Zr4Si2CN (P-3m1, #164), at the lattice parameters of Ti4Si2CN / HISS / density of states within about 0.2 eV of the Fermi level 0.239 states/eV per atom
InZnScY (F-43m, #216), at the lattice parameters of YScAgIn / r²SCAN / density of states within about 0.2 eV of the Fermi level 0.695 states/eV per atom / mean Fermi velocity 3.381 10⁵ m/s / Drude plasma energy (mean over directions) 3.314 eV / resistivity times mean free path, ρλ (mean over directions) 17.98 10⁻¹⁶ Ω m²
Zn2MnBa2As2O2 (I4/mmm, #139), under biaxial strain of +1% in the (001) plane, other dimensions fixed / AM05 / density of states within about 0.2 eV of the Fermi level 0.214 states/eV per atom / spin polarisation near the Fermi level -58.89 % / largest spin moment on one atom 4.218 μB
MnTiTe4 (C2/m, #12), -0.8% (100) biaxial strain / rev-vdW-DF2 / density of states within about 0.2 eV of the Fermi level 0.634 states/eV per atom / spin polarisation near the Fermi level -3.93 % / largest spin moment on one atom 2.838 μB / energy relative to the unstrained cell 0.454 meV/atom / mean in-plane stress, positive in tension -0.422 GPa
Ru3WTi4 (P4/mmm, #123), (1 1 0)-oriented surface, 8.6 Å thick / r²SCAN / density of states within about 0.2 eV of the Fermi level 0.880 states/eV per atom
Ge3Pb3C2 (R3m, #160) / r²SCAN / density of states within about 0.2 eV of the Fermi level 0.218 states/eV per atom
SnCSi (Imm2, #44) / HSE / density of states within about 0.2 eV of the Fermi level 0.143 states/eV per atom
CuAuZr2 (I4/mmm, #139) / HSE / density of states within about 0.2 eV of the Fermi level 0.925 states/eV per atom / mean Fermi velocity 5.066 10⁵ m/s
Cu3Ag4Co (P3m1, #156), -0.75% (10-10) biaxial strain / GGA-PBEsol / density of states within about 0.2 eV of the Fermi level 0.504 states/eV per atom / spin polarisation near the Fermi level -41.75 % / largest spin moment on one atom 1.766 μB / energy relative to the unstrained cell 0.932 meV/atom / mean in-plane stress, positive in tension -1.383 GPa
SnTi2Se6 (P-3m1, #164) / GGA-PBEsol / density of states within about 0.2 eV of the Fermi level 0.250 states/eV per atom
Ga3ZnBa (I-4m2, #119) / r²SCAN / density of states within about 0.2 eV of the Fermi level 0.332 states/eV per atom
Al8Si (I4/mmm), (101) surface, 10.8 Å film / r²SCAN+rVV10 (remark: doubtful) / density of states within about 0.2 eV of the Fermi level 0.367 states/eV per atom
PdCo3Pt (Imm2, #44), at the lattice parameters of FeCo3Pd / GGA-PBEsol / density of states within about 0.2 eV of the Fermi level 0.957 states/eV per atom / spin polarisation near the Fermi level -60.91 % / largest spin moment on one atom 1.764 μB
Zn2Ca6N (Fm-3m, #225) / BEEF-vdW (remark: doubtful) / density of states within about 0.2 eV of the Fermi level 0.842 states/eV per atom
TiGe (Cmcm, #63), at the lattice parameters of ZrGe / GGA-PBEsol / density of states within about 0.2 eV of the Fermi level 0.687 states/eV per atom / mean Fermi velocity 2.469 10⁵ m/s
TiNb2N3 (P-6m2), (11-20) surface, 8.7 Å film / GGA-PBEsol / density of states within about 0.2 eV of the Fermi level 0.611 states/eV per atom
Mo3FeV4 (Fmmm, #69) / HISS / density of states within about 0.2 eV of the Fermi level 0.455 states/eV per atom
PdNiSn4 (P4/mmm), at 4 GPa / HSE / density of states within about 0.2 eV of the Fermi level 0.317 states/eV per atom
Y5SnS4 (I4/m) / HSE / density of states within about 0.2 eV of the Fermi level 0.351 states/eV per atom
Pd3Ca2Si (R-3m, #166) / HSE / density of states within about 0.2 eV of the Fermi level 0.187 states/eV per atom / shear modulus (Hill average) 38.05 GPa / Young's modulus (Hill average) 101.0 GPa / elastic constant C11 162.3 GPa / elastic constant C12 61.33 GPa / elastic constant C13 60.42 GPa
Gd2BiO2 (I4/mmm), +3% shear strain between [001] and [100] / GGA-PBEsol / density of states within about 0.2 eV of the Fermi level 0.140 states/eV per atom / spin polarisation near the Fermi level -10.71 % / largest spin moment on one atom 6.829 μB / energy relative to the unstrained cell 1.470 meV/atom / shear stress 0.777 GPa
cubic Heusler GaMn3, external pressure of 3 GPa / GGA-PBEsol / density of states within about 0.2 eV of the Fermi level 1.090 states/eV per atom / mean Fermi velocity 1.519 10⁵ m/s / largest spin moment on one atom 2.413 μB [measured: GaMn3 (I4/mmm) at ambient pressure: ordered moment = 3 μB (powder, for Mn, neutron diffraction)]
Ti2NAs (P63/mmc, #194), at the lattice parameters of Ti2NP / HSE / density of states within about 0.2 eV of the Fermi level 0.253 states/eV per atom
Al5PtNi4 (P4/mmm, #123) / GGA-PBEsol / density of states within about 0.2 eV of the Fermi level 0.404 states/eV per atom